1. Th2Ni3P4 (space group P-4m2): r2SCAN meta-GGA theoretical E_gap 0.00 eV
2. MgRu2Zr (space group Fm-3m): DFT (PBE) formation enthalpy -0.28 eV per atom
3. C2Re (space group P63/mmc): DFT (PBEsol) formation enthalpy 1.33 eV per atom
4. ordered Ga0.5Al0.5N (space group P3m1), +2.4% biaxial strain parallel to (0001): DFT (PBE) hole eff. mass (directional harmonic avg.) 0.665 m_0
5. C2O10SY2 (space group C2/c): r2SCAN meta-GGA density ρ 3.65 g/cc, decomposition energy ΔEd (compound minus competing phases) 35 meV/atom, cohesive energy (E_coh) 6.01 eV per atom
6. Al8Os3Ru (space group Immm): PET-OMAD-S (machine-learned potential) cell volume per atom 13.8 Å^3/atom
7. Al2TeO6 (space group P42/mnm): r2SCAN meta-GGA effective mass of electrons 0.48 m_0
8. Pd3Pt3Ti2 (space group P63/mmc): DFT (PBEsol) theoretical E_gap 0.00 eV
9. ordered Sn0.5Si0.5O2 (space group C2): DFT (PBEsol) (remark: doubtful) hole eff. mass (directional harmonic avg.) 6.438 m_0
10. Cl3CsIn (space group Fm-3m): DD-r2SCANH with spin-orbit coupling theoretical E_gap 2.93 eV [lab value: Cl3CsIn (charge-ordered distorted double perovskite, I4/m): optical gap 3.0 eV (300 K, optical absorbance)]
11. CmTiTa3C5 (space group R3m): r2SCAN meta-GGA largest atomic magnetic moment 6.30 μB, Js 0.00 T, magnitude of the spin polarization at the Fermi level 0.0 %, E(lowest non-FM order) − E(FM) -14 meV per magnetic atom
12. TaTe6W2 (space group Cm), wavelength: 633, thickness: 10: r2SCAN, from the optical spectrum intraband plasma energy ħω_p 2.11 eV
13. cubic BAs (space group F-43m), at 3 GPa: GW (G0W0 from PBE) theoretical minimum vertical band gap 4.136 eV [lab value: BAs (zinc blende, F-43m) at ambient pressure: smallest direct gap 4.12 eV (300 K, spectroscopic ellipsometry)]
14. galena (PbS) (space group Fm-3m): DFT-LDA cell volume per atom 25.4 Å^3/atom [lab value: volume 26.06 Å³/atom (250 K, diffraction)]
15. cubic magnesium germanide: r2SCAN meta-GGA cell volume per atom 21.5 Å^3/atom
16. Ca2HgAs2 (space group Cmc21): HSE06 hybrid DFT theoretical minimum direct band gap 0.93 eV
17. Gd6PdZn3 (space group Immm): r2SCAN meta-GGA net magnetic moment μ 4.94 μ_B/atom
18. antiperovskite OPbSr3 (space group Pm-3m): r2SCAN with spin-orbit coupling E_inv (r2SCAN, negative for inverted bands) -0.32 eV
19. C2N4PbSn (space group Pmc21): r2SCAN+rVV10 electron density-of-states effective mass 1.21 m_0, lightest principal electron mass 0.61 m_0, heaviest principal electron mass 0.74 m_0, vertical energy gap from the conduction band edge to the next band up 0.00 eV, m*_DOS,h 5.68 m_0, minimum eigenvalue of the hole effective-mass tensor 0.26 m_0
20. rubidium tetrachloroplatinate (Rb2PtCl4) (space group P4/mmm): r2SCAN with spin-orbit coupling r2SCAN spin splitting at the valence band maximum 0.000 meV, Rashba parameter at the VBM (r2SCAN) 0.00 eV Å, spin splitting at the bottom of the conduction band with the r2SCAN meta-GGA 0.000 meV, r2SCAN Rashba coefficient αR at the CBM 0.00 eV Å, r2SCAN VBM valley splitting 0.000 meV
21. Fe2V4O13 (space group P21/c): r2SCAN+U largest atomic magnetic moment 4.00 μB, Js 0.00 T, E(lowest non-FM order) − E(FM) -6 meV per magnetic atom
22. NiTa2S5 (space group Cmcm): r2SCAN+rVV10 density ρ 6.12 g/cc, decomposition energy ΔEd (compound minus competing phases) 1 meV/atom, cohesive energy (E_coh) 5.69 eV per atom
23. B2NP (space group P3m1): DFT (PBEsol) bulk modulus K 222 GPa
24. Ba3N4U (space group Fmm2): r2SCAN+rVV10 density ρ 7.15 g/cc, decomposition energy ΔEd (compound minus competing phases) -30 meV/atom, cohesive energy (E_coh) 5.14 eV per atom
25. NaCl-type sodium bromide: DFT (PBE) mean electronic dielectric constant ε∞ 2.835, n∞ (orientational average) 1.684, ne − no 0.000 [lab value: electronic permittivity 2.6 (table mostly at 300 K), refractive index 1.6412 (B1, at 589 nm)]
26. Mg2IrH3 (space group P4/mmm): r2SCAN with the coupling to phonons linear specific heat coefficient at the r2SCAN level 1.50 mJ/(mol K²)
27. BiF6Y (space group Pmn21): r2SCAN meta-GGA density ρ 6.47 g/cc, decomposition energy ΔEd (compound minus competing phases) 4 meV/atom, cohesive energy (E_coh) 5.00 eV per atom
28. Ca3Ni6B2 (space group R-3m): DFT (PBE) net magnetic moment μ 0.00 μ_B/atom
29. LaNiSi (space group I41md): r2SCAN+rVV10 density ρ 6.18 g/cc, cohesive energy (E_coh) 5.39 eV per atom, DOS(EF) 0.80 per eV per atom
30. BRuTa (space group Pmma): r2SCAN meta-GGA net magnetic moment μ 0.00 μ_B/atom
31. MnVO3 (space group P1): HSE06 hybrid DFT theoretical E_gap 2.04 eV
32. magnesium telluride (MgTe) (space group Cmc21): DFT (PBEsol) θD from the mean sound velocity 178.8 K